First-principles data

crystal  space group  case  functional  remark  result  experimental value
elpasolite Cs2NaYF6  Fm-3m  -  PBEsol  without LO-TO splitting  highest Γ-point phonon frequency 470 cm-1  highest zone-centre phonon 468 cm⁻¹
GaBNP  P3m1  +1.5% biaxial strain in the (0001) plane  revPBE  -  effective mass of electrons 0.24 mₑ  -
NaBS2O8  P-4  -  r2SCAN  -  calculated VBM–CBM gap 6.9 eV  -
Th2Rh2Pb  C2/c  -  r2SCAN  -  volumetric mass density 12.44 g/cm3; decomposition energy (negative if stable) 149 meV/atom; E_coh per atom 5.84 eV per atom; density of states at the Fermi level 0.41 per eV per atom  -
SnSi3C4  P-43m  -  WC  doubtful: it includes the strain energy of another functional's geometry  ΔH_mix relative to SiC (F-43m) and SnC (F-43m) 90.06 meV/atom  -
BiThTe  P4/nmm  -  PBEsol with the coupling to phonons  -  Sommerfeld coefficient 4.09 mJ/(mol K²)  -
BiSCl  P21/m  (001) surface  r²SCAN+rVV10  -  surface energy γ 0.2 J m⁻²  -
Lu2GeI2  R-3m  -  vdW-DF3-opt2  -  volume 30 Å^3/atom  -
Te5I2  R-3m  -  vdW-DF-cx  -  magnetic moment 0.0 μB per atom  -
Mg3Cd2  P4/mbm  -  r2SCAN  -  volumetric mass density 4.47 g/cm3; decomposition energy (negative if stable) 66 meV/atom; E_coh per atom 1.49 eV per atom; density of states at the Fermi level 0.33 per eV per atom  -
ThOs  Pm-3m  -  r²SCAN+rVV10  -  magnetic moment 0.0 μB per atom  -
WCSi  I4mm  -  PBEsol  -  formation enthalpy 0.4 eV per atom  -